Calculated properties

Calculations on Al₄Se₃S₃ in #8 with r²SCAN+D3(BJ) yield a V/N of 21.1 Å3/atom.

With SevenNet-0 (machine-learned potential), we obtain for MoNi₃ in #59 a V/N of 11.9 Å3/atom. Measurements on it find a volume of 11.90 Å³/atom (diffraction).